compound & symmetry & system & method & remark & result & expt. \\
\hline
Heusler Co2FeGa(111) contact to antifluorite sodium oxide (111) & - & - & r2SCAN+rVV10 with HSE06 band edges & this method failed a lab check: a barrier's change between two metals on one substrate & electron Schottky barrier -0.03 eV; hole Schottky barrier 3.63 eV & - \\
trigonal Ti4CP2N & P-3m1, trigonal & - & PET-OMAD-S (machine-learned potential) & - & bulk modulus 193 GPa & - \\
4H-SiC & P63mc & Si vacancy & HSE06 & v_Si can rearrange into a lower defect; another spin is within 0.1 eV & net magnetic moment of the defect with charge 0 0 μB & - \\
CuRh2Se4 & Fd-3m & - & r2SCAN & - & bulk modulus 101 GPa & - \\
tetragonal Sr2Pd4Ge3Bi & P-4m2, tetragonal & - & r2SCAN & - & average Bader volume per Sr atom 18.7 Å3; average Bader volume per Pd atom 22.2 Å3; average Bader volume per Ge atom 19.9 Å3; average Bader volume per Bi atom 25.9 Å3 & - \\
Mg2CoGe & P63/mmc & - & r2SCAN & - & ρλ along the worst axis 461 ×10⁻¹⁶ Ω m² & - \\
Ni5GeSe2 & I4/mmm & - & HSE06 & - & size of the largest magnetic moment inside any nickel atomic sphere 0.57 μB & - \\
orthorhombic Ca4(CN2)N2 & Pnma, orthorhombic & point defect La_Ca, site 4c at 0.14 0.25 0.76, in the growth that favours it most & r2SCAN with HSE06 band edges & - & formation energy ΔEf with the Fermi level at the center of the bandgap -0.18 eV & - \\
V4FeNi15 & P4/mmm & - & r2SCAN & - & mean net atomic charge of V from Bader analysis 1.15 e; mean net atomic charge of Fe from Bader analysis 0.55 e; mean net atomic charge of Ni from Bader analysis -0.34 e & - \\
amorphous Ge20Si15As17S48 & - & - & r2SCAN+rVV10 & a learned potential made the glass & mass density ρm 3.039 g/cm3; E-modulus 22.680 GPa; average number of nearest neighbors per atom 2.827; mean bond length 2.287 angstrom; formation energy per atom -0.318 eV per atom & - \\
tetragonal Na2Li(NH2)3 & P42/m, tetragonal & - & HSE06 & - & theoretical minimum direct band gap 4.08 eV; theoretical E_gap with SO coupling 3.99 eV & - \\
amorphous Si0.47Al0.46Ti0.07O1.493N0.185 & - & - & a learned potential & - & ρ_mass 2.659 g/cm3; total atomic number density 77.344 atoms/nm³; mean cation coordination number 4.211 & - \\
alpha-BaZrP2O8 & C2/m, monoclinic & - & HSE06 & - & theoretical band gap 6.16 eV & - \\
tetragonal manganese aluminum silicide (Mn2AlSi) & I4/mmm, tetragonal & - & r2SCAN & - & axial strain εa (%) at a volume strain of 1% 0.31; Δc/c (%) per 1% ΔV/V 0.39 & - \\
amorphous Sb16Te57S27 & - & - & r2SCAN+rVV10 & a learned potential made the glass & mass density ρm 5.098 g/cm3; E-modulus 19.818 GPa; average number of nearest neighbors per atom 2.287; mean bond length 2.667 angstrom; formation energy per atom 0.010 eV per atom & - \\
cubic intermetallic BaCa3Pd & Pm-3m, cubic & - & SCAN+rVV10 & doubtful & electronic density of states near the Fermi level (within about 0.2 eV) 0.820 states/eV per atom & - \\
antiperovskite Sr3SnO & - & n-type conduction & r2SCAN + spin-orbit coupling & The undoped crystal's own electrons and holes change the coefficient by 10 μV/K or more up to 10¹⁹ per cm³ at 300 K, up to 10¹⁹ at 600 K and up to 10²⁰ at 900 K, and the second set's often at heavier doping and lower temperature too. Those values, of which some even have their sign reversed, hang on the gap, and on giving electrons and holes the same relaxation time. r2SCAN usually makes a gap too narrow. HSE06 gives these bands no gap & Seebeck coefficient S at T = 300 K and doping concentration 1e+18 cm⁻³ -67 μV K⁻¹; Seebeck coefficient S at T = 300 K and doping concentration 1e+19 cm⁻³ -120 μV K⁻¹; Seebeck coefficient S at T = 300 K and doping concentration 1e+20 cm⁻³ -51 μV K⁻¹ & - \\
monoclinic ordered CuInTe1.5S0.5 & C2, monoclinic & point defect Sn_In & r2SCAN+rVV10 with HSE06 band edges & - & number of unpaired electrons per defect of charge +1 0.00; number of unpaired electrons per defect of charge 0 1; number of unpaired electrons per defect of charge -1 0.00 & - \\
CdSeO3 & Pnma & at 300 K & r2SCAN & - & median mean free path of heat carriers 16 nm; v_median of heat-carrying phonons 2.1 km s⁻¹; median heat-carrier lifetime 7.5 ps & - \\
triclinic tin(II) sulfate (SnSO4) & P-1, triclinic & - & HSE06 & - & theoretical minimum direct band gap 5.26 eV; theoretical E_gap with SO coupling 4.86 eV; theoretical minimum direct band gap with spin-orbit coupling 5.21 eV & - \\
amorphous Ta2O5 & - & interstitial C & HSE06 & this method missed its lab check; a learned potential made the glass & σ of the vertical level E − EV over sites, q = -3 → -2 1.16 eV; σ of the vertical level E − EV over sites, q = -3 → -4 0.32 eV; σ of the vertical level E − EV over sites, q = -4 → -3 0.42 eV & - \\
monoclinic intermetallic Zr2Ni2Cu & C2/c, monoclinic & - & PET-OMat-S (machine-learned potential) & - & bulk modulus 140 GPa & - \\
trigonal antimony(III) iodide & - & point defect Sn_Sb & r2SCAN+rVV10 with HSE06 band edges & - & (0/-) charge transition level above the VBM 0.91 eV; (0/-) charge transition level below the CBM 1.70 eV & - \\
La3Mg2Zn9 & Immm & - & r2SCAN & - & theoretical band gap 0.00 eV & - \\
TiTaW4 & Cmmm & - & r2SCAN & metallic, and in good metals electrons carry most of the heat & carrier thermal conductivity at 300 K according to the Wiedemann–Franz law 76 W/mK; K/G 2.57; longitudinal wave velocity 4.83 km s⁻¹; transverse acoustic velocity 2.44 km s⁻¹; mean sound velocity vm 2.74 km s⁻¹; characteristic Debye temperature Θ 322 K; minimal lattice thermal conductivity (k_min) 0.84 W/mK & - \\
monoclinic zirconium nickel germanide (Zr2NiGe) & P21/m, monoclinic & - & SevenNet-0 (machine-learned potential) & doubtful: it relaxed to a cell whose proportions differ from the given one's by over 8% & mean atomic volume 18.1 Å^3/atom & - \\
orthorhombic yttrium dititanate (Y2Ti2O7) & Cmc21, orthorhombic & - & r2SCAN & - & conduction-band Fröhlich electron–phonon coupling constant 6.21; effective longitudinal optical phonon frequency 65 meV & - \\
monoclinic intermetallic PaRuZn2 & P21/m, monoclinic & - & r2SCAN & - & density of states at the Fermi level 0.42 per eV per atom & - \\
Ti3RhP2 & P-4m2 & - & r2SCAN & - & titanium 3d density of states at the Fermi energy per eV per titanium atom 1.19; rhodium 4d density of states at the Fermi energy per eV per rhodium atom 0.40; phosphorus 3p density of states at the Fermi energy per eV per phosphorus atom 0.070 & - \\
monoclinic thallium barium neptunium oxide (TlBa2NpO6) & C2/m, monoclinic & - & r2SCAN & - & minimum Np–O interatomic distance 2.01 angstrom; minimum Ba–O interatomic distance 2.66 angstrom; minimum Tl–O interatomic distance 2.66 angstrom & - \\
orthorhombic lanthanum copper oxide (LaCuO3) & Pnma, orthorhombic & - & r2SCAN & - & mean atomic volume 11.5 Å^3/atom & LaCuO3 (P4/mmm): volume 11.59 Å³/atom (diffraction) \\
triclinic Li3VO4·8H2O & P1, triclinic & - & r2SCAN and r2SCAN+rVV10 & signs depend on the cell's orientation & electronic contribution to the Pockels coefficient r32 -0.71 pm/V; electronic contribution to the Pockels coefficient r43 -0.69 pm/V; electronic contribution to the Pockels coefficient r11 -0.65 pm/V; electronic contribution to the Pockels coefficient r22 0.67 pm/V; electronic contribution to the Pockels coefficient r62 0.49 pm/V; electronic contribution to the Pockels coefficient r21 0.49 pm/V & - \\